1. BeO (I4/m), +1.5% (001) biaxial strain: r²SCAN cell parameter a 6.896 Å, c-axis lattice parameter 2.748 Å, density 2.543 g/cm^3, mean nearest-neighbour distance 1.598 Å, minimum first-shell distance around O 1.598 Å, maximum first-shell bond length around oxygen 1.700 Å [experiment: unstrained BeO (P63mc): density = 3000 kg/m³ (300 K)]
2. Ca₂PtZn₃ (P6₃/mmc): r²SCAN unscreened Drude ħω_p 4.66 eV, minimum unscreened ħω_p over polarizations 4.54 eV, lowest plasmon frequency 11.36 eV, −Re(ε)/Im(ε) at a wavelength of 633 nm 0.36, solar absorptivity of the opaque material 34 %, fraction of daylight transmitted by a 10-nm-thick film 29 %
3. LaAuCu4 (F-43m), Ag substituting for Au, 1 in 4: vdW-DF-C09 (remark: doubtful: it includes the strain energy of another functional's geometry) substitutional energy 0.68 eV
4. C₇H₃CdNO₄ (P2₁/c): HSE computed VBM–CBM gap 4.47 eV
5. TlUV₂O₈ (P-3m1): r2SCAN+U mean atoms-in-molecules (AIM) charge on Tl 0.88 e, mean atoms-in-molecules (AIM) charge on U 2.97 e, mean atoms-in-molecules (AIM) charge on V 2.29 e, mean atoms-in-molecules (AIM) charge on O -1.05 e
6. K₂Os₃WO₁₂ (Cm): r²SCAN valence-band separation Ev1 − Ev2 within the VBM spin channel 0.01 eV
7. MnCoAl (P42/mnm), (100) surface: r²SCAN E_surf 2.04 J m-2
8. Tl₂PbS₂ (P-3m1): HSE computed minimum direct energy gap 0.76 eV, computed band-gap energy (incl. SOC) 0.00 eV
9. K3BeZr6Cl15 (C2/c): r2SCAN+rVV10 shortest Be–Zr distance 2.30 Å, shortest Zr–Cl distance 2.56 Å, shortest K–Cl distance 3.11 Å
10. ZnIn (P2₁/m): r²SCAN reflectance at a wavelength of 450 nm 83 %, reflectance at a wavelength of 550 nm 81 %, reflectance at a wavelength of 633 nm 80 %, reflectance at a wavelength of 650 nm 80 %
11. M'-YTaO₄, -1.5% biaxial strain in (010), no Poisson relaxation: r2SCAN+SOC total energy per atom referenced to zero strain 8.042 meV per atom, mean biaxial stress (tension positive) -7.239 GPa
12. AgSnAsSe₃ (P2₁/m), recoil-free γ-ray resonance absorption by tin-119: r2SCAN+rVV10 Sn Mössbauer isomer shift with respect to CaSnO₃ or SnO₂ 3.56 mm/s, electric quadrupole splitting at the tin nucleus -0.82 mm/s, zz component of the Sn electric-field-gradient tensor in its principal axis system 9.86 ×10²¹ V/m², EFG asymmetry parameter η at the Sn site 0.21
13. Mg₅Pt₆Au (Immm): r²SCAN bandwidth of hyperbolic dispersion 0.00 eV, avg. Im ε_inter for λ from 800 to 2500 nm 28
14. La₂Be₂GeO₇ (P-42₁m), electrons in the conduction band: r2SCAN+SOC maximum PF/τ at 300 K 3.0 ×10¹⁰ W/(m K² s), maximum PF/τ at 600 K 6.7 ×10¹⁰ W/(m K² s), maximum PF/τ at 900 K 8.6 ×10¹⁰ W/(m K² s)
15. Zr(HPO4)2·H2O (P21/c): r2SCAN+SOC SOC-induced valence-band spin splitting 0.00 meV, valence-band spin-splitting coefficient α 0.00 eV Å, conduction-band spin splitting 0.00 meV, conduction-band spin-splitting coefficient α 0.00 eV Å
16. AlV₂O₄ (I4₁/amd): r2SCAN+U density 4.53 g/cm^3
17. zircon-type HfSiO₄, vanadium incorporated on the Si sublattice, substitution level 1/8: DFT-LDA total spin moment per cell 0.999 μ_B, largest local spin magnetic moment μ_spin 0.832 μ_B
18. V₃W₅ (Im-3m), +1.5% biaxial strain in (110), no Poisson relaxation: GGA-PBEsol lowest Γ-point phonon frequency excluding acoustic modes (imaginary reported as negative) 143.7 1/cm
19. BeZnGe₂As₄ (I-4), point defect V_Be, growth conditions most conducive to defect formation: r2SCAN with HSE06 band edges energy of formation for net charge 0 with the electron chemical potential at the VBM 2.17 eV, energy of formation for net charge -1 with the electron chemical potential at the VBM 2.20 eV, energy of formation for net charge -2 with the electron chemical potential at the VBM 2.30 eV
20. CuZn(110) on HfO2(110) (polar orthorhombic hafnia structure): r2SCAN+rVV10 (remark: this method failed a lab check: a work of adhesion's change between two substrates) reversible work per unit area to separate the interface into two free surfaces 1.33 J m-2, work of adhesion (capped at twice the metal surface energy) 1.33 J m-2, contact angle 100 deg
21. Ba₃YMg₄ (P4/mmm): r²SCAN mean Ba Bader volume 35.7 Å3, mean Y Bader volume 27.5 Å3, mean Mg Bader volume 41.5 Å3
22. Gd₂Ti₄O₁₁ (C2/c): r²SCAN valence-band separation Ev1 − Ev2 within the VBM spin channel 0.00 eV
23. ferroelectric LiNbO₃, +1% (0001) biaxial strain: HSE06+BSE lowest direct exciton binding energy 0.709 eV, excitation energy of the lowest-lying bright excitonic state 4.529 eV, refractive index at λ = 589 nm from the Bethe–Salpeter equation 2.362 [experiment: unstrained LiNbO3 (R3c): refractive index = 2.286 (single crystal, n0)]
24. LaAg₄ZnAl₂ (R-3m): r²SCAN plasma frequency 5.12 eV, root mean square (RMS) electron velocity on the Fermi surface 6.75 ×10⁵ m/s, bulk resistivity × electron mean free path 14.0 ×10⁻¹⁶ Ω m², ħω_p,min 3.52 eV, largest principal plasma frequency 5.76 eV, resistivity–mean free path product along the best axis 11.5 ×10⁻¹⁶ Ω m²
25. Cr₅Te₆Se₂ (C2/m): r²SCAN mean Cr Bader volume 11.9 Å3, mean Te Bader volume 34.1 Å3, mean Se Bader volume 29.9 Å3
26. GeBrCl (P-1): r2SCAN+rVV10 VB1–VB2 splitting 0.51 eV
27. Rb₂PtI₆ (Fm-3m), electrons in the conduction band: HSE06+SOC S (900 K, doping 1e+18 cm⁻³) -495 uV/K, S (900 K, doping 1e+19 cm⁻³) -395 uV/K, S (900 K, doping 1e+20 cm⁻³) -207 uV/K, S (900 K, doping 1e+21 cm⁻³) -59 uV/K
28. NdPSe₄ (P-1): r2SCAN+rVV10 (remark: 4f levels left out) E_above_hull 26 meV per atom, density 4.85 g/cm^3
29. CoB (Pnma), +3% biaxial strain in (010), no Poisson relaxation: MACE-MPA-0 (machine-learned potential) lowest Γ-point phonon frequency excluding acoustic modes (imaginary reported as negative) 149.6 1/cm
30. (NH₄)₂TcCl₆ (Fm-3m): r2SCAN+rVV10 electron band mass 2.00 m0
31. Na₄GeSe₄·14H₂O (C2): r2SCAN+rVV10 mean Na Bader volume 8.3 Å3, mean Ge Bader volume 15.3 Å3, mean O Bader volume 19.1 Å3, mean H Bader volume 2.4 Å3, mean Se Bader volume 36.8 Å3
32. B1 RbBr: r2SCAN0 enthalpy of formation -2.05 eV per atom [experiment: formation enthalpy = -389.2 kJ/mol (298 K, thermochemical table)]